First-principles data

We ran PBE on HfO2 in P-62m and found that its density is 11.64 g/cm³, its energy above competing phases is 176 meV/atom and its cohesive energy is 7.51 eV/atom. In experiments on HfO2 (monoclinic, P21/c), the cohesive energy is 7.81 eV per atom (atomization enthalpy at 298 K, thermochemical cycle). In experiments on HfO2 (phase not stated), the density is 10.108 g/cm³ (X-ray diffraction).
We ran r2SCAN+rVV10 on sodium chloride (NaCl) and found that its calculated smallest direct gap is 6.054 eV. In the lab, it shows a band gap of 8.5 eV (NaCl type).
We ran PBE on Li2YSi2 in P4/mmm and found that its volume is 18.5 Å³/atom.
We ran RPBE on cubic calcium fluoride (P = 20 GPa) and found that its volume is 12.1 Å³/atom. Measurements on CaF2 (Fm-3m) at ambient pressure find a volume of 13.59 Å³/atom (298 K, diffraction).
When PdSrZn in P6_3/mmc, no. 194 is calculated with r²SCAN, the net moment is 0.00 μB/atom.
When AlN2Y in P3m1, no. 156 (-3% biaxial strain parallel to (0001)) is calculated with PBEsol, the mean electron mass is 0.27 m_e.
We ran PBEsol on beryllium carbide (Be2C) in Fm-3m, no. 225 (uniaxially strained by +3% along [110], zero transverse strain) and found that its static permittivity is 15.5.
When LaSn2 in Cmmm, no. 65 is calculated with phonons alone in r2SCAN, at 300 K, the mean free path of electrons at 300 K in r2SCAN is 5.5 nm.
We ran HSE06 on tin monoxide (SnO) in P2_13, no. 198 and found that its calculated band gap is 2.81 eV. As measured, SnO (P4/nmm) has a band gap of 0.7 eV (indirect, approximate).
We ran HSE06 on CrLi2O3 in Immm, no. 71 and found that its calculated least direct gap is 1.18 eV and its density is 3.91 g/cm³.
We ran PBE on LiMg2Ni3 in R-3m, no. 166 and found that its volume is 13.6 Å³/atom.
When silver indium telluride (AgInTe2) in I-42d, no. 122 is calculated with r2SCAN with spin-orbit coupling, the linear coefficient of the valence edge's spin splitting in r2SCAN is 0.24 eV Å and the valley splitting of the valence edge in r2SCAN is 0.000 meV.
We ran r²SCAN on CFKO3Zn in P-6, no. 174 and found that its density is 3.36 g/cm³, its energy above competing phases is -34 meV/atom and its cohesive energy is 4.77 eV/atom.
We ran r2SCAN+rVV10 on InLi2NaP2 in I-42d, no. 122 and found that its energy of formation is -0.61 eV/atom.
We ran PBEsol on TiTaGe2 in P4mm (on the lattice of TiMoGe2) and found that its phonon-limited resistivity at 300 K is 12.9 μΩ cm.
When LaSn6Y in Fm-3m, no. 225 is calculated with PET-OMAD-S (machine-learned potential), the energy of formation is -0.54 eV/atom.